Crystal  Space group  System  Theory  Remark  Result  measured
ordered Mg0.5Zn0.5Te  Cm, #8  CB electrons  r2SCAN+SOC  -  maximum PF/τ at 300 K with a Seebeck coefficient of at least 100 μV/K in magnitude 1.7 ×10¹⁰ W/(m K² s); maximum PF/τ at 600 K with a Seebeck coefficient of at least 100 μV/K in magnitude 13 ×10¹⁰ W/(m K² s)  -
calcite-type GaBO3  -  -  r2SCAN  -  incompressibility 215 GPa  -
(101)-oriented Sr2Sn surface  Pnma, #62  top layer Sr, then Sn, from the bulk band edges  r2SCAN  -  surface electron affinity (EA) 2.53 eV  -
Cs2H2Te  C2/c, #15  -  HSE06  -  calculated minimum direct band gap 3.75 eV; calculated band gap including spin-orbit coupling 3.37 eV; calculated minimum vertical band gap in the presence of SOC 3.59 eV  -
Ca4Ta2O9  P21/c  at 600 K  r2SCAN  -  phonon thermal conductivity along the a axis 1.6 W/m-K; b-direction phonon thermal conductivity k_ph 1.8 W/m-K; lattice thermal conductivity along the c axis 1.6 W/m-K  -
ordered ZnSe0.2S0.8  P3m1, #156  -  r2SCAN  signs depend on the cell's orientation  piezoelectric strain tensor component d15 3.2 pC/N; piezoelectric strain tensor component d22 -0.4 pC/N; piezoelectric strain tensor component d31 1.1 pC/N; piezoelectric strain tensor component d33 -1.7 pC/N  -
Zr3Ru2Zn  P4/mmm  -  r2SCAN  -  Drude plasma frequency 2.89 eV; root mean square (RMS) electron velocity on the Fermi surface 5.06 ×10⁵ m/s; bulk resistivity × electron mean free path 33.2 ×10⁻¹⁶ Ω m²; lowest plasma frequency ω_p 2.45 eV; largest principal plasma frequency 3.08 eV; resistivity scaling figure of merit ρλ for the best axis 31.5 ×10⁻¹⁶ Ω m²  -
Li3AlH6  P21/c  -  r2SCAN  -  effective hole mass along a direction tilted 14° from the normal to the b–c plane 1.3 m_e; hole effective mass along the b axis 2.8 m_e; m_h at 14° to [001] 3.9 m_e  -
Zr4BN3  Pm-3m  -  PET-OMAD-S (machine-learned potential)  -  formation energy from the elements -1.65 eV atom⁻¹  -
CaAu2F12  P-4m2, #115  CB electrons  HSE06+SOC  -  S (900 K, doping 1e+18 cm⁻³) -761 μV/K; S (900 K, doping 1e+19 cm⁻³) -562 μV/K; S (900 K, doping 1e+20 cm⁻³) -366 μV/K; S (900 K, doping 1e+21 cm⁻³) -179 μV/K  -
rock-salt YN  Fm-3m, #225  -  HSE06+D3  -  formation energy from the elements -2.01 eV atom⁻¹  formation enthalpy = -71.5 kcal/mol, or -1.55 eV/atom (fcc, 298 K)
Tc6PdPt  P-6m2  -  r2SCAN  -  mean Bader basin volume V_Bader of Tc 13.6 Å^3; mean Bader basin volume V_Bader of Pd 15.4 Å^3; mean Bader basin volume V_Bader of Pt 17.6 Å^3  -
CaO  P63/mmc  -  r2SCAN  -  average volume per atom 13.8 A^3/atom  CaO (Fm-3m): volume = 13.95 Å³/atom (298 K, diffraction)
SnO monolayer/Fe (110) interface  -  -  r2SCAN+rVV10  -  ideal work of separation (unrelaxed) 1.751 J/m^2; vertical separation d_z at the interface 2.345 Å; work function Φ of the contact 4.925 eV; E_vac(with sheet) − E_vac(without sheet) -1.078 eV  -
YPtAu  Cmcm, #63  -  r2SCAN  -  absorptive part ε_2 of the interband dielectric function averaged from 800 to 2500 nm 23  -
C12H12O2  P21/c  -  HSE06  -  calculated E_g 3.46 eV  -